Crystal, Symmetry, Case, Method, Remark, Result, lab value
orthorhombic PbBi2S4(001) on top of tetragonal PbTiO3(100), -, -, r2SCAN+rVV10, -, work of separation per unit area 0.93 J m⁻²; smallest cross-interface atomic separation 2.45 Å; interface dipole 0.57 eV, -
Zn4SSe2Te, Cmmm, -, DFT-PBEsol, without LO-TO splitting, ω_max(Γ) 206 cm⁻¹, -
La3LuO6, P3m1, "uniaxial strain ∥ [0001]: +3.6%, transverse dimensions constant", DFT (r2SCAN), -, "lowest optical phonon frequency at Γ (imaginary shown as negative) 48.47 cm⁻¹; relative permittivity εr (electronic contribution, averaged over directions) 4.359; orientationally averaged refractive index in the long-wavelength limit 2.088; ne − no -0.049", -
tetragonal NbRu(110) on top of cementite-type Cr3C(010), -, -, r2SCAN+rVV10, -, work of separation per unit area 5.74 J m⁻²; smallest cross-interface atomic separation 2.30 Å; contact potential difference Φ(NbRu) − Φ(Cr3C) -0.300 eV, -
ScNbO4 (scandium orthoniobate), I41/a, -, DFT (r2SCAN), -, reciprocal of the direction-averaged inverse hole effective mass 1.848 mₑ; relative total energy (P-4m2 phase taken as zero) -110.8 meV atom⁻¹, -
N2OTi6, P42/mnm, (102) surface plane, DFT (r2SCAN), -, surface formation energy 2.59 J m⁻², -
ZnCr2O4 (zinc chromite), Fd-3m, -, "r2SCAN+U, at 300 K with vibrations", -, cell volume per atom 10.4 Å3/atom, "volume = 10.32 Å³/atom (298 K, diffraction)"
RbSe2Tb, R-3m, -, revPBE+D3, -, formation energy -1.77 eV/atom, -
AgF6InMg, P42nm, -, DFT (r2SCAN), -, powder d_eff 0.70 pm/V; largest nonlinear optical coefficient d with fundamental and second harmonic polarised in the same direction 0.80 pm/V; Miller's delta 0.292 pm/V, -
Sc2SiZn3, Fmmm, -, DFT (LDA), -, density of states N(E) averaged over approximately EF ± 0.4 eV 0.563 states/eV per atom, -
Y2Ni4As3P, P-4m2, -, DFT (r2SCAN), -, optical reflectivity R at 450 nm 49 %; optical reflectivity R at 550 nm 50 %; optical reflectivity R at 633 nm 49 %; optical reflectivity R at 650 nm 49 %, -
IrO6Sr3, Fddd, -, hybrid DFT (HSE06), -, theoretical direct band gap 1.93 eV, -
Ag3PdTi4, P4/mmm, same cell size and shape as Sc4PdAg3, HSE12s, -, theoretical energy gap 0.00 eV, -
C19H14FNO2, P-1, -, r2SCAN+rVV10, -, main component Vzz of the EFG tensor at N -6.03 ×10²¹ V/m²; (Vxx − Vyy)/Vzz at the N site 0.01; magnitude of the N quadrupole coupling constant 2.98 MHz; N NQR frequency ν_NQR (highest line) 2.24 MHz; main component Vzz of the EFG tensor at F 27.4 ×10²¹ V/m²; (Vxx − Vyy)/Vzz at the F site 0.18, -
AlGa2PSb2, I-4m2, -, hybrid DFT (HSE06), -, formation energy 0.09 eV/atom, -
ordered GaTe0.5Se0.5, R3m, -, a fit to the RPA's screening (on r2SCAN's bands), -, inverse range of the dielectric screening 1.17 Å⁻¹, -
c-Zr3N4, I-43d, -, DFT (r2SCAN), -, theoretical density 7.04 g/cm3; formation energy ΔEcp relative to the most competing phases 61 meV atom⁻¹; crystal binding energy relative to isolated atoms 6.92 eV/atom, density = 7.15 g/cm³ (cubic (c-Zr3N4))
Sc9Te2, Cmc21, "neutral Sc vacancy, site 4a at 0 0.18 0.37, Sc-rich", DFT (r2SCAN), -, unrelaxed defect formation energy 1.78 eV; Δμ_tot 1.2 μB, -
Ge3Mg2Rh2, C2/m, -, DFT (r2SCAN), -, real part of the dielectric constant at a wavelength of 633 nm 2.6; absorptive part ε2 of the complex permittivity for 633 nm light 16, -
Bi3S4, R-3m, ε_biax = +0.8% in the (0001) plane, DFT (LDA), -, density of states N(E) averaged over approximately EF ± 0.2 eV 0.364 states/eV per atom; E(ε) − E(0) 0.653 meV atom⁻¹; average in-plane stress (σxx + σyy)/2 (tensile > 0) 0.729 GPa, -
anti-K2NiF4-type Bi2Ca4O, -, tin at the bismuth position (Sn_{Bi}), r2SCAN+rVV10 with HSE06 band edges, -, (-1/0) acceptor level above the valence band 0.01 eV; (-1/0) acceptor level below the conduction band 1.41 eV, -
Ca2CdN2, I4/mmm, -, "MPB, on r2SCAN with the gap of HSE06", -, "minimum waveguide pitch (two guides, λ = 1550 nm) 1408 nm", -
RbS4Sm, P4/nbm, -, r2SCAN+rVV10, 4f levels left out, energy above hull (E_hull) 1 meV atom⁻¹; theoretical density 4.09 g/cm3, -
FeNbPt4, C2/m, -, DFT (r2SCAN), -, shear modulus G 92.4 GPa; Young modulus 246 GPa; Poisson's coefficient ν 0.33; theoretical density 17 g/cm3; incompressibility K 245 GPa; universal anisotropy 1.0, -
SrIrSn2, P21/m, -, DFT (r2SCAN), -, N(EF) including spin-orbit coupling 0.50 per eV per atom, -
C3H4KN7O, P21, "(001) surface plane, H termination above HNO, from the bulk band edges", hybrid DFT (HSE06), -, surface ionization potential 7.08 eV, -
ordered Rb0.5Na0.5FeBr4, C2/m, -, r2SCAN+U+rVV10, -, Néel temperature 5.4 K; magnetic transition temperature (MFA) 16 K; Curie–Weiss temperature -20 K; magnon bandwidth W 1.9 meV; maximum magnon velocity 1.6 km/s, -
FO2ScSn, P4mm, -, DFT (r2SCAN), -, ratio of bulk modulus to shear modulus 1.86; longitudinal wave speed cL 4.42 km/s; vt 2.47 km/s; mean acoustic wave velocity 2.75 km/s; θD 334 K; lower limit of lattice thermal conductivity 0.87 W/m·K, -
La3NSeTe, P21/m, -, hybrid DFT (HSE06), -, theoretical E_gap with SO coupling 0.00 eV, -
NbRu2V3, Cmmm, -, DFT (r2SCAN), -, lightness in the CIE L*a*b* color space 84; a* value 0.00; yellowness (b*) 0.00; CIELAB chroma 0.00, -
WSi2(110)–1L-α-In2Se3 (octahedral In down) interface, -, -, r2SCAN+rVV10 with HSE06 band edges, "the sheet didn't stay whole; this method failed a lab check: a barrier's change between two contacts, against spectra", n-type Schottky barrier height -0.558 eV; p-type Schottky barrier height 2.096 eV, -
Mg2Pd3Sn, P-3m1, "(0001) surface plane, Mg termination above Pd and Mg and, on the other side, Pd termination above Sn", DFT (r2SCAN), -, average surface energy 1.24 J m⁻²; mean direction-averaged surface stress (tensile positive) 1.0 N/m, -